DFT results

Crystal	Symmetry	System	observed	Method	Remark	Result
Al2AsSb	P4/mmm, no. 123	+2.4% uniaxial strain along [110], other dimensions held	-	r2SCAN+SOC	-	density of states N(E) averaged over approximately EF ± 0.2 eV 0.475 states/eV per atom; average vF 6.164 10⁵ m/s; σ_uniaxial (tensile > 0) 2.971 GPa
Mo2SeTe3	P3m1, no. 156	-	-	HSE06	-	theoretical smallest valence-to-conduction band separation at the same k-point 1.18 eV; theoretical Eg (with SOC) 0.98 eV
CuS4ScZr (001)	Imma, no. 74	terminated by Cu over Sc2S4 and, on the other side, terminated by Zr2S4 over Cu	-	r2SCAN	-	average surface energy of the two slab faces 0.65 J/m2; mean direction-averaged surface stress (tensile positive) 0.0 N/m
SnSr2 (100)	Pnma, no. 62	terminated by Sr over Sr and 2 Sn	-	r2SCAN	-	change in distance of the outermost Sr atoms from the slab midplane on relaxation -0.38 Å
InRu6V4Zn	I4/mmm, no. 139	-	-	r2SCAN+rVV10	-	E_f -0.33 eV atom⁻¹
CuGaTa	Amm2, no. 38	-	-	r2SCAN	-	reflectivity (450 nm) 48 %; reflectivity (550 nm) 51 %; reflectivity (633 nm) 58 %; reflectivity (650 nm) 58 %
Tb5CuBi3	P-62m	-	-	r2SCAN+rVV10	-	Fermi-level density of states 0.77 per eV per atom
Ba2SSb2Sr2	I4/mmm, no. 139	-	-	r2SCAN+rVV10	has imaginary modes	phonon ω_min (imaginary modes negative) -37 cm-1; maximum phonon wavenumber 350 cm-1; frequency of the uppermost LO branch as q → 0 350 cm-1
hexagonal Mn2P	-	-	volume = 12.26 Å³/atom (diffraction)	r2SCAN	-	cell volume per atom 12.4 Å³/atom
Sc5Al2As	I4/mcm	-	-	r2SCAN	-	Fermi-level DOS projected onto Sc 3d orbitals (per eV per Sc atom) 0.82; Fermi-level DOS projected onto Al 3p orbitals (per eV per Al atom) 0.16; Fermi-level DOS projected onto As 4s orbitals (per eV per As atom) 0.011; Fermi-level DOS projected onto As 4p orbitals (per eV per As atom) 0.037
NiPt2Si4 (11-20)	R-3m, no. 166	9.4 Å film	-	vdW-DF-cx	-	electron work function 5.03 eV
As2InO8Sc	I-4m2, no. 119	at 600 K	-	r2SCAN	-	third-order force as a percentage of the second-order force for classical thermal displacements 20; 4ph percentage of the scattering rate of heat-carrying modes 12; tunnelling contribution as a percentage of thermal conductivity 19
Li2CaBr4	C2/m	-	-	r2SCAN+rVV10	-	phonon free energy at 50 K 28 meV per atom; phonon free energy at 100 K 22 meV per atom; phonon free energy at 200 K -3 meV per atom; phonon free energy at 298 K -38 meV per atom; phonon free energy at 600 K -189 meV per atom; phonon free energy at 1000 K -449 meV per atom
CaCu2S2	P-3m1, no. 164	-	-	HSE06	-	net magnetic moment μ 0.00 μ_B/atom
Fe4GaO12Y3	I-42d, no. 122	-	-	r2SCAN+U	-	mh (∥ ab) 4.2 mₑ; hole effective mass along the c axis 3.9 mₑ
AsCaFMgO4	C2/c, no. 15	conduction electrons	-	HSE06 + spin-orbit coupling	-	Seebeck coefficient S at T = 900 K and doping concentration 1e+18 cm⁻³ -541 uV/K; Seebeck coefficient S at T = 900 K and doping concentration 1e+19 cm⁻³ -344 uV/K; Seebeck coefficient S at T = 900 K and doping concentration 1e+20 cm⁻³ -161 uV/K